Calculated properties

* monoclinic WICl₃ [C2/m, monoclinic]: HSEsol ΔE_f -0.7 eV per atom
* triclinic BiOF [P1, triclinic]: HSE06 hybrid DFT mean atomic volume 21 Å3/atom; vs observed: BiOF (P4/nmm): volume 14.57 Å³/atom (diffraction)